Calculations on Ta3Te2 (space group I4/mmm) with HSE06+D3(BJ) yield an average volume per atom of 20.5 Å³/atom.
With r2SCAN+D3(BJ), we obtain for C<sub>4</sub>H<sub>4</sub>N<sub>8</sub> (space group P2<sub>1</sub>/c, no. 14) (at 6 GPa) an average volume per atom of 8.2 Å³/atom. In the lab, C4H4N8 (P21/c) at ambient pressure shows a volume of 10.52 Å³/atom (293 K, diffraction).
Calculations on HfCo<sub>6</sub>P<sub>4</sub> (space group P-6m2, no. 187) with DFT-r2SCAN yield an average volume per atom of 11.3 Å³/atom.
With DFT-HSE06, we obtain for CaCuMnGe<sub>2</sub> (space group I-4m2, no. 119) an average volume per atom of 18.8 Å³/atom.
Calculations on AgFe<sub>4</sub>F<sub>14</sub> (space group P2<sub>1</sub>/m, no. 11) with r2SCAN+U yield an average volume per atom of 15.1 Å³/atom.
Calculations on Sr<sub>4</sub>SbBr<sub>5</sub> (space group C2/m, no. 12) with DFT-PBEsol yield an average volume per atom of 37.2 Å³/atom.
Calculations on a random alloy of Mg0.625V0.375S (space group Fm-3m) with DFT-r2SCAN yield an average volume per atom of 17.1 Å³/atom.
With SevenNet-0 (machine-learned potential), we obtain for SnSe<sub>2</sub> (space group P2<sub>1</sub>, no. 4) an average volume per atom of 35.3 Å³/atom. In the lab, SnSe2 (P-3m1) shows a volume of 25.73 Å³/atom (diffraction).
Calculations on RbInH2 (space group Cmcm) with DFT-r2SCAN yield an average volume per atom of 23.8 Å³/atom.
Calculations on ordered MoVS<sub>0.5</sub>Te<sub>3.5</sub> (space group P3m1, no. 156) (+0.5% uniaxial strain along [0001]) with rev-vdW-DF2 yield an average volume per atom of 24.3 Å³/atom.
Calculations on C<sub>12</sub>H<sub>11</sub>N<sub>5</sub>O (space group P2<sub>1</sub>, no. 4) with r2SCAN+rVV10 yield an average volume per atom of 9.5 Å³/atom.
Calculations on FePO4 (space group P-1) with r2SCAN+U yield an average volume per atom of 13.0 Å³/atom. In experiments on FePO4 (P3121), the volume is 13.62 Å³/atom (173 K, diffraction).
Calculations on wadeite (K<sub>2</sub>ZrSi<sub>3</sub>O<sub>9</sub>) with r2SCAN+rVV10 yield an average volume per atom of 14.0 Å³/atom. As measured, K2ZrSi3O9 (P63/m) has a volume of 14.02 Å³/atom (diffraction).
Calculations on ScGaAlN<sub>3</sub> (space group P3m1, no. 156) (+1% uniaxial strain along [1-100]) with OFR2 yield an average volume per atom of 9.7 Å³/atom.
Calculations on HfSTe (space group F-43m, no. 216) with DFT-PBEsol yield an average volume per atom of 26.7 Å³/atom.
With r2SCAN+rVV10, we obtain for TiRu<sub>2</sub>P<sub>3</sub> (space group Pnma, no. 62) an average volume per atom of 14.3 Å³/atom.
Calculations on Y6Ru2In (space group Immm) with DFT-r2SCAN yield an average volume per atom of 26.2 Å³/atom.
Calculations on LaPt<sub>2</sub>Al<sub>9</sub> (space group I4<sub>1</sub>/amd, no. 141) with DFT-r2SCAN yield an average volume per atom of 17.1 Å³/atom.
Calculations on Cs<sub>5</sub>V<sub>2</sub>Cl<sub>12</sub> (space group P-1, no. 2) with r2SCAN+U+rVV10 yield an average volume per atom of 36.8 Å³/atom.
Calculations on NiAs-type MgSe (space group P63/mmc) with PET-MAD-S 1.6 (machine-learned potential) yield an average volume per atom of 20.5 Å³/atom.
Calculations on La<sub>4</sub>Ru<sub>2</sub>I (space group R-3m, no. 166) with r2SCAN+rVV10 yield an average volume per atom of 31.2 Å³/atom.
Calculations on Co<sub>4</sub>Ru<sub>5</sub> (space group I4/mmm, no. 139) (+2% uniaxial strain along [110]) with DFT-r2SCAN yield an average volume per atom of 12.2 Å³/atom.
Calculations on 1T-CoTe<sub>2</sub> with r2SCAN+rVV10 yield an average volume per atom of 22.5 Å³/atom. Experimentally, CoTe2 (Pnnm) has a volume of 21.60 Å³/atom (diffraction).
With DFT-r2SCAN, we obtain for CaSrTi2O6 (space group P4/mmm) an average volume per atom of 11.7 Å³/atom.